DFT results

- B2CoTa2 [#71]: r²SCAN bulk modulus B 301 GPa
- BaCoP2Ru [#119]: r2SCAN+rVV10 planar-surface αs 54 %, −ε1/ε2 at 633 nm 0.00, reflectivity at 633 nm 45 %
- CdNi3P [#221]: GGA-PBEsol cell volume per atom 14.1 Å3/atom
- H2LiV [#12]: r²SCAN density 3.24 g/cc, decomposition energy (negative if stable) 78 meV atom⁻¹, cohesive energy per atom 3.00 eV/atom, electronic density of states at the Fermi level N(EF) 0.18 per eV per atom
- C15 NpFe2 [Fd-3m]: GGA-PBE density 13.35 g/cc, decomposition energy (negative if stable) 8 meV atom⁻¹, cohesive energy per atom 4.99 eV/atom, electronic density of states at the Fermi level N(EF) 2.44 per eV per atom
- Cd3NaO4Rb [#8]: HSE calculated direct gap Eg^dir 1.78 eV
- alpha-Mg, (0001) in-plane biaxial strain of +1.5%: SevenNet-l3i5 (machine-learned potential) E_strain 1.486 meV atom⁻¹, average in-plane stress (tensile positive) 0.694 GPa
- PtTl [P63/mmc]: r²SCAN formation energy from the elements -0.04 eV/atom
- Cs2I6Sn [#225]: r2SCAN+rVV10 density 4.83 g/cc, decomposition energy (negative if stable) -33 meV atom⁻¹, cohesive energy per atom 2.58 eV/atom
- antifluorite Na2Te: PBE0@PBE calculated band gap 3.49 eV
- GaLi7Si [#156]: r²SCAN cell volume per atom 15.5 Å3/atom
- huntite-type Al3B4O12Tm: r²SCAN clamped-ion dielectric permittivity ε(∞) 3.07, lowest zone-center optical phonon frequency 76 cm^-1, highest Γ-point phonon frequency including LO–TO splitting 1471 cm^-1
- H3LuNTh [#156]: r²SCAN calculated band gap 0.00 eV
- Au4NaZn4 [#127]: r²SCAN cell volume per atom 18.7 Å3/atom
- Ta2NbBi [I4/mmm], (001) surface: r2SCAN+rVV10 specific surface energy 0.24 J m⁻²
- Ga4Li3 [#115]: PBEsol with the coupling to phonons γ 4.13 mJ/(mol K²)
- Ac2NiPd [C2/m]: r²SCAN calculated band gap 0.00 eV
- half-Heusler HfPtSn: r²SCAN magnetic moment 0.00 μB/atom
- AgAlCu [#156]: GGA-PBEsol density of states within about 0.2 eV of the Fermi energy 0.305 states/eV per atom, mean Fermi speed 9.197 10⁵ m/s, GH 39.35 GPa, Hill-averaged Young's modulus 106.5 GPa, elastic tensor component C11 176.4 GPa, elastic tensor component C12 99.51 GPa
- GaSb, +3% strain applied along the [001] axis: GGA-PBEsol bulk modulus B 49 GPa [observed: unstrained GaSb (zincblende, F-43m): bulk modulus 57.8 GPa]
- B2CaCo3 [#191]: GGA-PBE formation energy from the elements -0.31 eV/atom
- body-centered cubic V, (001) in-plane biaxial strain of +0.5%: GGA-PBEsol (remark: doubtful) e-ph coupling constant 1.561 [observed: unstrained V (Im-3m): electron–phonon coupling constant 0.59 (empirical value)]
- CuMn6Ru2 [#139], transition: Néel: PBE linear response, Monte Carlo T_N (linear response) 656 K
- Bi2Te3 [#166], two-dimensional (2D) nanosheet, 2-layer slab: MACE-MPA-0+D3(BJ) (machine-learned potential) cleavage energy 0.48 J m⁻²
- MnNSbU [#129]: r2SCAN+rVV10 density 9.40 g/cc, decomposition energy (negative if stable) 44 meV atom⁻¹, cohesive energy per atom 5.22 eV/atom, electronic density of states at the Fermi level N(EF) 0.79 per eV per atom
- ClNNa2Zn [#123]: r2SCAN+rVV10 with independent particles and HSE06's gap, where absorption reaches 1 per μm (remark: by direct transitions alone, 1.29 eV above the indirect gap) optical absorption edge taken at α = 1 μm⁻¹ 3.55 eV
- Sr2CoTeO6 [P21/c]: PBEsol+DMFT at 600 K, paramagnetic largest instantaneous local magnetic moment along one axis from DMFT 2.87 μB, largest persistent on-site moment along one axis in the paramagnetic DMFT solution 2.8 μB, paramagnetic DFT+DMFT gap 2.1 eV
- thortveitite-type Co2O7P2: r2SCAN+U density 4.07 g/cc, decomposition energy (negative if stable) 8 meV atom⁻¹
- CaAl2Si2-type BaCd2As2 [P-3m1]: GLLB-SC calculated Eg^dir 0.892 eV [observed: band gap 0.4 eV (CaAl2Si2-type trigonal, ceramic, four-probe electrical resistivity versus temperature)]
- MoNbV [#107]: SevenNet-l3i5 (machine-learned potential) bulk modulus B 186 GPa [observed: MoNbV (alloy, Im-3m): bulk modulus 223.1 GPa (from elastic constants measured by in-situ neutron diffraction)]
- Mn2MoO6 [#136]: r2SCAN+rVV10 magnetic moment 0.00 μB/atom
- CaGa5Sc4 [#63]: GGA-PBE density 4.44 g/cc, decomposition energy (negative if stable) 21 meV atom⁻¹, cohesive energy per atom 3.71 eV/atom, electronic density of states at the Fermi level N(EF) 0.86 per eV per atom